At the r2SCAN+rVV10 level, the cesium lithium thallium antimonide CsLiTlSb (R3m) shows an energy of formation of -0.50 eV/atom. At the r2SCANh level, Magnéli phase V5O9 (P-1) shows an energy of formation of -2.76 eV/atom. Experiment gives V5O9 (P-1) a formation enthalpy of -3393 kJ/mol (powder, 298.15 K, combustion calorimetry). According to DFT-r2SCAN, the cesium lithium zinc oxide CsLiZn3O4 (Cm) has an energy of formation of -1.63 eV/atom. According to optB88-vdW, D022 Al3Ta (I4/mmm) has an energy of formation of -0.32 eV/atom. Experimentally, it has a formation enthalpy of -26.1 kcal/mol (298 K). At the optB86b-vdW level, GaAlAsSb (R3m) (remark: doubtful: it includes the strain energy of another functional's geometry) shows an energy of formation of -0.23 eV/atom. According to DFT-r2SCAN, Ta3W2Os intermetallic (Cmmm) has an energy of formation of -0.28 eV/atom. At the r2SCAN+U level, the magnesium vanadium oxide Mg3VO4 (Pm-3m) shows an energy of formation of -2.80 eV/atom. At the DFT-PBEsol level, the calcium cadmium zinc telluride CaCd2Zn2Te5 (R3m) shows an energy of formation of -0.53 eV/atom. At the DFT-HSE06 level, Lu3RuGa2Zn3 intermetallic (P-62m) shows an energy of formation of -0.45 eV/atom. According to DFT-r2SCAN, the barium cerium nickel arsenide BaCeNi2As2 (P-3m1) has an energy of formation of -1.01 eV/atom. At the r2SCAN+rVV10 level, LaO3 (Pmmn) shows an energy of formation of -2.34 eV/atom. At the DFT-r2SCAN level, WPt7 intermetallic (Fm-3m) shows an energy of formation of -0.06 eV/atom. According to PET-OMAD-S (machine-learned potential), C7Si6Sn (R3m) has an energy of formation of -0.04 eV/atom. According to r2SCAN+rVV10, Li3PaNp2Te6 (C2/m) has an energy of formation of -1.20 eV/atom. At the r2SCAN+U level, the niobium tungsten oxide Nb9WO25 (C2) shows an energy of formation of -2.91 eV/atom. According to r2SCAN+rVV10, B2C8CuN8 (C2/m) has an energy of formation of 0.32 eV/atom. At the DFT-r2SCAN level, Al10O19Si2 (Cmc21) shows an energy of formation of -3.17 eV/atom. According to DFT-r2SCAN, the sodium praseodymium nitride Na3PrN (P4/nmm) has an energy of formation of -0.56 eV/atom. At the rVV10 level, Ru3Sn7 intermetallic (Im-3m) shows an energy of formation of -0.13 eV/atom. According to PET-OMat-S (machine-learned potential), the titanium iridium nickel germanide TiIrNi2Ge2 (P4mm) has an energy of formation of -0.37 eV/atom. According to DFT-r2SCAN, the titanium manganese hydride Ti3Mn2H2 (I4/mmm) has an energy of formation of -0.28 eV/atom. According to DFT-r2SCAN, the yttrium copper germanide YCu6Ge2 (P4/mmm) has an energy of formation of -0.25 eV/atom. According to DFT-r2SCAN, Ag2SeO3 (P21/c) has an energy of formation of -0.56 eV/atom. When Ag2SeO3 (P21/c) is measured, the formation enthalpy is -365.2 kJ/mol (compiled table of standard thermodynamic values). According to DFT (LDA), the lanthanum nickel tin phosphide LaNi2SnP (P4/nmm) (remark: doubtful: it includes the strain energy of another functional's geometry) has an energy of formation of -0.80 eV/atom. At the DFT-r2SCAN level, the barium silver oxide Ba2Ag4O3 (Cmmm) shows an energy of formation of -1.15 eV/atom. At the r2SCAN+rVV10 level, C3H4N4 (P-1) shows an energy of formation of 0.04 eV/atom. According to DFT-r2SCAN, Mn8Al intermetallic (Fmmm) has an energy of formation of -0.05 eV/atom. At the DFT-PBEsol level, the potassium indium bromide K2InBr5 (C2) shows an energy of formation of -1.42 eV/atom. According to DFT-r2SCAN, Nb3Ag2 intermetallic (I4/mmm) has an energy of formation of 0.11 eV/atom. At the DFT-r2SCAN level, HfZr2Mn9 intermetallic (P3m1) shows an energy of formation of -0.10 eV/atom. According to DFT-r2SCAN, Sr2Ag3In4Ge (P-4m2) has an energy of formation of -0.34 eV/atom. According to r2SCAN+U, 3R-CuFeO2 has an energy of formation of -1.27 eV/atom. As measured, it has a formation enthalpy of -512.9 kJ/mol, or -1.329 eV/atom (298 K).